Compound; Symmetry; Case; Functional; Remark; Result; observed
K2PdCl6; Fm-3m; (111) surface, 17.2 Å film; GGA-PBE; -; surface electron affinity 5.6 eV; -
Na2LiN3O6; Imm2; (010) surface, 10.3 Å film; PBE+D4; -; surface electron affinity 2.8 eV; -
(0001) hexagonal sodium bismuthide surface; P63/mmc; 19.2 Å film; HSEsol; -; surface electron affinity 2.8 eV; -
tin monoxide; Pmn21; 2D sheet, 2 layers; SCAN; -; surface electron affinity 3.1 eV; SnO (P4/nmm): surface electron affinity = 3.8 eV (printed film about 4 nm thick, UPS)
GaAl4Sb5; Imm2; (100) surface, 8.7 Å film; r²SCAN; -; surface electron affinity 4.0 eV; -
Ga1 In1 S2; -; 2D sheet; r²SCAN+D4; doubtful; electron affinity 4.4 eV; -
(11-20) Al1 Ga1 O3 surface; R3c; 4.9 Å film; GGA-PBE; -; surface electron affinity 4.7 eV; -
(10-10) wurtzite cadmium telluride surface; P63mc; 16.2 Å film; GGA-PBEsol; -; surface electron affinity 4.3 eV; CdTe (F-43m): surface electron affinity = 4.28 eV
molybdenum diselenide; -; 2D sheet; LDA; -; electron affinity 3.9 eV; -
antimony oxysulfide; -; 2D sheet; SCAN; -; electron affinity 3.4 eV; -
(11-20) Li1 Na3 S4 surface; P-6m2; 6.5 Å film; PBE+D3(BJ); -; surface electron affinity 2.9 eV; -
(001) alpha-cristobalite silica surface; P41212; 21.1 Å film; HSE06@PBE; -; surface electron affinity 3.7 eV; SiO2 (phase not stated): surface electron affinity = 0.9 eV
(110) zinc-blende SiGe surface; -; 9.9 Å film, hydrogen-capped; optB88-vdW; -; surface electron affinity 3.6 eV; -
(110) aluminum antimonide surface; -; 17.4 Å film; GGA-PBE; -; surface electron affinity 4.0 eV; surface electron affinity = 3.6 eV ((110) face, photoelectric threshold minus the band gap)
(110) Cs2 Pd1 Pt2 Se4 surface; Fmmm; 5.7 Å film; HSE06@PBE; doubtful: the cells may differ in a second way, such as a distortion that only some of them made, so their differences needn't come from the stated change; surface electron affinity 3.1 eV; -
Ruddlesden-Popper Ba2SnO4; I4/mmm; (001) surface, 19.8 Å film; LDA; -; surface electron affinity 1.4 eV; -
(100) tetragonal tungsten trioxide surface; P4/ncc; 5.2 Å film; GGA-PBEsol; -; surface electron affinity 5.6 eV; WO3 (P21/c): surface electron affinity = 6.4 eV
thortveitite-type Mg2As2O7; C2/m; (110) surface, 10.2 Å film; HSE06@PBE; -; surface electron affinity 3.6 eV; -
(010) tin monosulfide surface; Pnma; 8.1 Å film; HSE06; -; surface electron affinity 3.8 eV; SnS (Pnma): surface electron affinity = 3.65 eV (single crystal, 300 K, XPS and IPES)
(11-20) silver gallium oxide surface; P3m1; 7.7 Å film; GGA-PBE; -; surface electron affinity 5.0 eV; -
Bi2 Se1 Te2; -; 2D sheet; HSE06; doubtful; electron affinity 4.8 eV; -
(111) vacancy-ordered double perovskite cesium tin(IV) iodide surface; -; 7.0 Å film; LDA; -; surface electron affinity 5.6 eV; -
ThOSe; P4/nmm; (100) surface, 10.0 Å film; LDA; -; surface electron affinity 3.2 eV; -
SbOBr; P4/nmm; sheet, 2 layers; PBE+D3(BJ); -; surface electron affinity 5.0 eV; -